First-principles data

[r2SCAN] barium azide [P2_1/m, monoclinic]: volume = 16.2 Å³ per atom
[PBE] AlB2-type yttrium diboride, P = 12 GPa: volume = 11.4 Å³ per atom [experimental value: YB2 (P6/mmm) at ambient pressure: volume 12.12 Å³/atom (diffraction)]
[r2SCAN] Ca2Ni3Ge2Si2 [Cmcm]: volume = 16.6 Å³ per atom
[PET-OMAD-S (machine-learned potential)] TiSiC2 [P3m1]: volume = 11.6 Å³ per atom
[r2SCAN+U] AgFePdF6 [Pmma, orthorhombic]: volume = 14.7 Å³ per atom
[PET-OMat-S (machine-learned potential)] rock-salt NaCl [Fm-3m, cubic], +0.8% strain applied along the [110] axis: volume = 23.2 Å³ per atom [experimental value: unstrained NaCl (Fm-3m): volume 22.43 Å³/atom (298 K, diffraction)]
[r2SCAN+U] TlNbF6 [R-3, rhombohedral], spin-paired calculation: volume = 19.3 Å³ per atom
[PET-OMAD-S (machine-learned potential)] LaB2C2 [P4/mbm, tetragonal]: volume = 11.4 Å³ per atom [experimental value: volume 11.55 Å³/atom (diffraction)]
[HSE06] 2H-YCuO2 [P63/mmc]: volume = 15.3 Å³ per atom
[r2SCAN] ordered Na1.5Li1.5Hg [Pn-3m, cubic]: volume = 22.1 Å³ per atom
[SevenNet-l3i5 (machine-learned potential)] B3As2N [P3m1, trigonal]: volume = 11.1 Å³ per atom
[r2SCAN] MgTeO4 [Cmmm]: volume = 11.1 Å³ per atom
[r2SCAN+rVV10] NaSn2P2 [R-3m, rhombohedral]: volume = 23.6 Å³ per atom
[HSE06] stannous tungstate [I4_1/a, tetragonal]: volume = 14.6 Å³ per atom [experimental value: SnWO4 (Pnna): volume 13.65 Å³/atom (diffraction)]
[rev-vdW-DF2] rutile osmium dioxide: volume = 10.7 Å³ per atom [experimental value: volume 10.75 Å³/atom (diffraction)]
[r2SCAN+rVV10] BeV2O6 [C2]: volume = 13.3 Å³ per atom
[PBE+rVV10L] ordered Mg0.5Zn0.5O [P-4m2, tetragonal]: volume = 12.2 Å³ per atom
[r2SCAN+rVV10] cesium metaphosphate [P2_1/c, monoclinic]: volume = 19.1 Å³ per atom
[r2SCAN+rVV10] Ti2O3(C2O4) [P2/m, monoclinic]: volume = 13.6 Å³ per atom
[r2SCAN] Mg2SnS4 [Cmmm, orthorhombic]: volume = 20.5 Å³ per atom
[LDA] α-scandium, P = 4 GPa: volume = 21.3 Å³ per atom [experimental value: Sc (P63/mmc) at ambient pressure: volume 24.81 Å³/atom (diffraction)]
[r2SCAN] NaEuCu2F8 [I422, tetragonal]: volume = 12.6 Å³ per atom
[PBEsol] K2S [Fm-3m]: volume = 32.6 Å³ per atom [experimental value: volume 33.65 Å³/atom (diffraction)]
[r2SCAN] TaMo [P4/nmm, tetragonal], (2,2) superlattice: volume = 16.7 Å³ per atom